Formula & Symmetry & System & Method & Remark & Result & experimental value \\
\hline
tetragonal TbCo2B2 & I4/mmm & - & r²SCAN & - & unscreened free-carrier plasma energy ħω_p 4.33 eV; lowest bare plasma energy over all polarisations 3.87 eV; position of the lowest plasmon resonance 14.62 eV; percentage of solar radiation absorbed by an opaque slab 47 %; fraction of daylight transmitted by a 10-nm-thick film 30 %; spectral width of the hyperbolic regime 0.00 eV & - \\
trigonal RbPbTlBr6 & P312 & - & TASK & - & electron effective mass m* 1.89 m_0 & - \\
double perovskite Ca2InTaO6 & - & temperature: 600 K & r²SCAN & - & κph ∥ a 2.8 W m⁻¹ K⁻¹; lattice contribution to the b-axis thermal conductivity 2.6 W m⁻¹ K⁻¹; lattice thermal conductivity along the c axis 2.9 W m⁻¹ K⁻¹ & - \\
Heusler Co2TiAl & - & - & r²SCAN & - & maximum spin moment within an atomic sphere 1.11 μ_B & ordered moment = 0.35 μB (for Co) \\
tetragonal Mg6AgGa & I4/mmm & - & HSE06 & - & calculated band gap Eg 0.0 eV & - \\
PtVTe5 & Cmcm & - & r2SCAN+rVV10 & - & V spin moment magnitude (with SOC) 1.02 μ_B & - \\
triclinic C4H6Ag2Mo4N6O13 & P-1 & - & HSE06 & - & calculated band gap Eg 2.7 eV & - \\
monoclinic CaHPO3·H2O & P2_1/c & - & r2SCAN and r2SCAN+rVV10 & - & highest infrared-active longitudinal optical mode frequency 3494 cm-1 & - \\
orthorhombic Mn5Zn & Cmmm & same cell size and shape as Mn5Al & PBEsol+DMFT & - & maximum long-time d-shell magnetic moment in the paramagnetic phase 2.611 μ_B; maximum instantaneous local moment of a d shell 3.031 μ_B & - \\
SrMg2In & F-43m & - & PET-OMAD-S (machine-learned potential) & - & polycrystalline shear modulus in the Voigt-Reuss-Hill approximation 15.83 GPa; Young's modulus (Voigt–Reuss–Hill average) 40.80 GPa; elastic constant C11 44.39 GPa; elastic constant C12 26.01 GPa; elastic constant C44 22.79 GPa; Poisson's ratio (Hill) 0.288 & - \\
Ca2RhIn6 & P-3m1 & - & r²SCAN & metallic, and in good metals electrons carry most of the heat & bulk-to-shear modulus ratio 3.51; P-wave velocity VP 3.47 km s⁻¹; S-wave velocity VS 1.58 km s⁻¹; average sound velocity 1.78 km s⁻¹; θ_Debye 182 K; minimum phonon thermal conductivity 0.44 W m⁻¹ K⁻¹ & - \\
cubic Y3Mg3N & Fd-3m & - & r²SCAN & metallic, and in good metals electrons carry most of the heat & bulk-to-shear modulus ratio 1.54; P-wave velocity VP 5.65 km s⁻¹; S-wave velocity VS 3.34 km s⁻¹; average sound velocity 3.70 km s⁻¹; θ_Debye 390 K; minimum phonon thermal conductivity 0.86 W m⁻¹ K⁻¹ & - \\
Sr2MgGeN & P4/mmm & - & r²SCAN & - & Drude plasma energy ħΩ_p 2.79 eV; r.m.s. Fermi speed 4.72 ×10⁵ m/s; ρλ 31.9 ×10⁻¹⁶ Ω m²; lowest Drude plasma frequency 1.66 eV; largest principal value of ωp 4.23 eV; resistivity × MFP along the best axis 15.4 ×10⁻¹⁶ Ω m² & - \\
monoclinic Ca2Cu4Se3S & Cm & - & HSE06 & - & volume per atom 19 Å³ per atom & - \\
full-Heusler Co2MnSb & - & - & r²SCAN & - & E_f -0.2 eV atom⁻¹ & - \\
tetragonal Fe5Si2B(101) surface & I4/mcm & top layer Fe, then Si & r²SCAN & - & Δz of surface Fe (positive away from the slab center) -0.20 angstrom & - \\
trigonal MgCdZn4Se6 & P3m1 & - & SCAN & - & electron effective mass m* 0.12 m_0 & - \\
cubic Cs2KRhF6 & Fm-3m & n-type carriers & r2SCAN+SOC & - & S at carrier concentration 1e+18 cm⁻³ and T = 600 K -790 μV/K; S at carrier concentration 1e+19 cm⁻³ and T = 600 K -592 μV/K; S at carrier concentration 1e+20 cm⁻³ and T = 600 K -393 μV/K; S at carrier concentration 1e+21 cm⁻³ and T = 600 K -195 μV/K & - \\
V2GeC MAX phase & - & - & r²SCAN & - & calculated band gap Eg 0.0 eV & band gap = 0 eV (MAX phase, a metal, no gap) \\
BaSi2-type SrGe2(101) surface & - & top layer Ge, then 3 Ge, from the bulk band edges & r²SCAN & - & E_vac − E_VBM 4.0 eV & - \\
chalcopyrite InGaP2 & - & P_Ga, Δμ at the growth limit of lowest defect ΔHf & r2SCAN with HSE06 band edges & - & formation energy at the VBM for charge state +2 -0.27 eV; formation energy at the VBM for charge state +1 0.79 eV; formation energy at the VBM for charge state 0 1.89 eV; formation energy at the VBM for charge state -1 3.81 eV; formation energy at the VBM for charge state -2 5.93 eV; formation energy at the VBM for charge state -3 8.72 eV & - \\
C14H22N2Sn & Cmcm & - & r2SCAN+rVV10 & - & me*[100] 0.46 m_0; electron effective mass along the b axis 3.6 m_0 & - \\
tetragonal MgRh4Zn8 & I4/mmm & - & r²SCAN & - & main component Vzz of the EFG tensor at Mg 1.38 ×10²¹ V/m²; magnesium electric field gradient (EFG) asymmetry parameter 0.00; magnitude of CQ(Mg) 6.62 MHz; highest Mg NQR frequency 1.99 MHz; main component Vzz of the EFG tensor at Rh -12.1 ×10²¹ V/m²; rhodium electric field gradient (EFG) asymmetry parameter 0.16 & - \\
orthorhombic YAsS & Pnma & free holes & HSE06+SOC & - & largest ratio of power factor to scattering time at room temperature 7.3 ×10¹⁰ W/(m K² s); largest ratio of power factor to scattering time at 600 K 23 ×10¹⁰ W/(m K² s); largest ratio of power factor to scattering time at 900 K 63 ×10¹⁰ W/(m K² s) & - \\
tetragonal Ba4Pd4In & P4_2/n & - & r²SCAN & - & Drude plasma energy ħΩ_p 2.04 eV; r.m.s. Fermi speed 2.82 ×10⁵ m/s; ρλ 35.1 ×10⁻¹⁶ Ω m²; lowest Drude plasma frequency 1.92 eV; largest principal value of ωp 2.09 eV; resistivity × MFP along the best axis 32.8 ×10⁻¹⁶ Ω m² & - \\
NbAs2(20-1)/NbP(001) interface & - & - & r2SCAN+rVV10 & - & shortest film–substrate distance 2.63 angstrom & - \\
rhombohedral Al2PAs & R-3m & biaxially strained by +1.6% in the (0001) plane & r²SCAN & - & strain perpendicular to the (0001) plane -1.313 % & - \\
tetragonal Rb2KInF6 & - & - & r²SCAN & - & magnitude of CQ(K) 0.212 MHz; highest K NQR frequency 0.106 MHz; main component Vzz of the EFG tensor at In 0.77 ×10²¹ V/m²; indium electric field gradient (EFG) asymmetry parameter 0.00; magnitude of CQ(In) 14.4 MHz; highest In NQR frequency 2.40 MHz & - \\
double perovskite Cs2NaBiF6(100) surface & - & top layer a half-occupied layer of Cs2F2, then NaBiF4, from the bulk band edges & r²SCAN & - & surface EA -0.2 eV & - \\
SnGe4S2Te3 & R3m & (11-20) surface, 8.1 Å film & PBEsol & - & surface energy σ 0.3 J/m^2 & - \\
monoclinic LiYGe2O6 & C2/c & - & r²SCAN & - & main component Vzz of the EFG tensor at Li -0.24 ×10²¹ V/m²; lithium electric field gradient (EFG) asymmetry parameter 0.19; magnitude of CQ(Li) 0.230 MHz; highest Li NQR frequency 0.115 MHz; main component Vzz of the EFG tensor at Y 6.83 ×10²¹ V/m²; yttrium electric field gradient (EFG) asymmetry parameter 0.80 & - \\
Ca3WO6 & R-3 & holes & r2SCAN+SOC & The holes are so heavy that they may hop rather than move in bands, which the calculation assumes & largest ratio of power factor to scattering time at room temperature 16 ×10¹⁰ W/(m K² s); largest ratio of power factor to scattering time at 600 K 21 ×10¹⁰ W/(m K² s); largest ratio of power factor to scattering time at 900 K 20 ×10¹⁰ W/(m K² s) & - \\